Calculated properties

Compound & Space group & Case & Method & Remark & Top optical phonon [cm⁻¹] & experiment \\
\hline
wurtzstannite CZTS & - & - & hybrid DFT (HSE06) & without LO-TO splitting & 366 & Cu2ZnSnS4 (I-4): highest zone-centre phonon = 352 cm⁻¹ (single crystal, polarised Raman scattering) \\
tetragonal HfSe & I4$_{1}$md & - & PET-OMat-S (machine-learned potential) & without LO-TO splitting & 221 & - \\
RhSnTe & P21/c & - & DFT (r2SCAN) & without LO-TO splitting & 226 & - \\
α-pentatantalum trisilicide & I4/mcm & - & DFT (r2SCAN) & without LO-TO splitting & 490 & - \\
MgCr2O4 & Fd-3m & - & PBEsol+U & without LO-TO splitting & 661 & highest zone-centre phonon = 684 cm⁻¹ (single crystal, Raman) \\
rhombohedral Ge$_{3}$Si$_{2}$ & R$\bar{3}$m & - & DFT (r2SCAN) & without LO-TO splitting & 493 & - \\
orthorhombic Ag$_{2}$GeMgS$_{4}$ & Pmn2$_{1}$ & - & DFT (r2SCAN) & without LO-TO splitting & 391 & - \\
B2 cobalt aluminide & Pm$\bar{3}$m & - & MACE-MPA-0 (machine-learned potential) & without LO-TO splitting & 289 & - \\
Rb2NaAgTiSe4 & C222 & at 2 GPa & r2SCAN+D3(BJ)-ATM & without LO-TO splitting & 346 & - \\
InAl4N5 & I-4 & - & DFT (r2SCAN) & without LO-TO splitting & 722 & - \\
monoclinic LiO$_{2}$Y & - & - & DFT (r2SCAN) & without LO-TO splitting & 635 & - \\
chalcopyrite-type CuN$_{2}$P & - & +2.4% [001] uniaxial strain & DFT (PBEsol) & without LO-TO splitting & 963 & - \\
cubic Ir$_{3}$Mg$_{4}$Pt$_{4}$RhZn$_{4}$ & P$\bar{4}$3m & - & MACE-MPA-0 (machine-learned potential) & without LO-TO splitting & 317 & - \\
rocksalt indium nitride & Fm$\bar{3}$m & -3% [110] uniaxial strain & hybrid DFT (HSE06) & without LO-TO splitting & 333 & InN (F-43m): highest zone-centre phonon = 457 cm⁻¹ (film, Raman scattering) \\
rhombohedral Ag$_{2}$O$_{6}$TeZr & R$\bar{3}$ & - & DFT (r2SCAN) & without LO-TO splitting & 820 & - \\
orthorhombic CaN$_{8}$Si$_{6}$ & Imm2 & - & DFT (r2SCAN) & without LO-TO splitting & 1106 & - \\
orthorhombic C$_{3}$HfTa$_{2}$ & Immm & - & SevenNet-0 (machine-learned potential) & without LO-TO splitting & 566 & - \\
Ge8SiC & Imm2 & -3.6% biaxial strain in the (001) plane & DFT (r2SCAN) & without LO-TO splitting & 544 & - \\
tetragonal GeN$_{2}$Na$_{2}$ & I4/mmm & (100) in-plane biaxial strain of +1.5% & DFT (r2SCAN) & without LO-TO splitting & 963 & - \\
antiperovskite BiNSr$_{3}$ & - & - & r2SCAN+rVV10 & without LO-TO splitting & 243 & - \\
Ca3GeO5 & P-43m & - & DFT (PBEsol) & without LO-TO splitting & 754 & - \\
AuTlBr4 & C2/m & -2.25% biaxial strain in the (010) plane & rVV10 & without LO-TO splitting & 223 & - \\
monoclinic Cs$_{7}$Li$_{4}$O$_{16}$Ta$_{4}$Tl & Pm & - & r2SCANh & without LO-TO splitting & 895 & - \\
rhombohedral Cu$_{3}$In$_{2}$Sn$_{3}$ & R$\bar{3}$m & - & HISS & doubtful: it relaxed to a cell whose proportions differ from the given one's by over 8%; without LO-TO splitting & 221 & - \\
trigonal Ga$_{2}$SSe & P3m1 & +1.5% [1$\bar{1}$00] uniaxial strain & r2SCAN+D3(BJ) & without LO-TO splitting & 340 & unstrained GaSe0.5S0.5 (alloy, layered hexagonal, P63/mmc): highest zone-centre phonon = 340 cm⁻¹ (Raman spectroscopy) \\
1T-hafnium diselenide & - & - & r2SCAN+rVV10 & without LO-TO splitting & 221 & - \\
orthorhombic SSe$_{2}$TeZn$_{4}$ & Cmmm & - & DFT (r2SCAN) & without LO-TO splitting & 212 & - \\
Cu3Co2PtNi2 & Fmmm & - & EAM (force field) & without LO-TO splitting & 303 & - \\
tetragonal Mg$_{4}$RhZn & P4/mmm & - & SevenNet-l3i5 (machine-learned potential) & without LO-TO splitting & 309 & - \\
Ca2ZnBiSb & Cmc21 & - & r2SCAN+rVV10 & without LO-TO splitting & 245 & - \\
rhombohedral InScSe$_{2}$ & R3m & - & r2SCAN+rVV10 & has imaginary modes; without LO-TO splitting & 277 & - \\
HfNbC & Pmn21 & - & PET-OMat-S (machine-learned potential) & without LO-TO splitting & 641 & - \\